tetragonal MgZrPd$_2$Ag$_2$In$_2$ (P$\bar{4}$m2, No. 115) / r²SCAN / formation energy: -0.4 eV/atom
tetragonal CrCo$_2$Ge (P4/mmm, No. 123) / r²SCAN / formation energy: 0.0 eV/atom
YScN2 (C2) / vdW-DF-cx (remark: doubtful: it includes the strain energy of another functional's geometry) / formation energy: -2.2 eV/atom
monoclinic SrCoNpO$_5$ (C2/c, No. 15) / r2SCAN+U / formation energy: -2.8 eV/atom
monoclinic SrU$_2$S$_5$ (P2$_1$/c, No. 14) / r²SCAN / formation energy: -2.0 eV/atom
tetragonal Sr$_4$MnRuO$_8$ (P4/mmm, No. 123) / r2SCAN+U / formation energy: -2.6 eV/atom
Re5Al3 (P4/nmm) / r²SCAN / formation energy: -0.3 eV/atom
triclinic Tl$_2$Cu$_3$(SeO$_3$)$_6$ (P$\bar{1}$, No. 2) / r²SCAN / formation energy: -0.8 eV/atom
beta-sodium disulphide / r²SCAN / formation energy: -1.0 eV/atom; vs expt.: formation enthalpy -398 kJ/mol (powder, 298.15 K, experimental value quoted from the National Bureau of Standards tables)
tetragonal Sc$_4$CGa$_2$ (I4/mmm, No. 139) / vdW-DF-cx / formation energy: -0.6 eV/atom
monoclinic La$_2$Nb$_{12}$W$_3$O$_{37}$ (C2/m, No. 12) / r²SCAN / formation energy: -2.8 eV/atom
hexagonal Zr$_{10}$Ga$_3$Sb$_3$ (P$\bar{6}$2m, No. 189) / r²SCAN / formation energy: -0.7 eV/atom